Simulation summary

With r2SCAN, we obtain for RhCu3 [Cmmm] a DOS(E_F) of 0.67 per eV per atom.
Calculations on tetragonal strontium palladium arsenide (SrPd2As2) [No. 139] with r2SCAN (remark: metallic, and in good metals electrons carry most of the heat) yield an electron thermal conductivity k_e at room temperature (WF law) of 24 W m⁻¹ K⁻¹, a bulk modulus divided by modulus of rigidity of 3.30, a speed of sound (longitudinal) of 3.95 km/s, a shear wave velocity of 1.84 km/s, a mean sound speed of 2.07 km/s, a Debye temperature (Θ_D) of 223 K and a theoretical minimum κ_L of 0.56 W m⁻¹ K⁻¹. In experiments on it, the Debye temperature is 298 K (ThCr2Si2-type, collapsed tetragonal, single crystal, calorimetric, low-temperature heat capacity).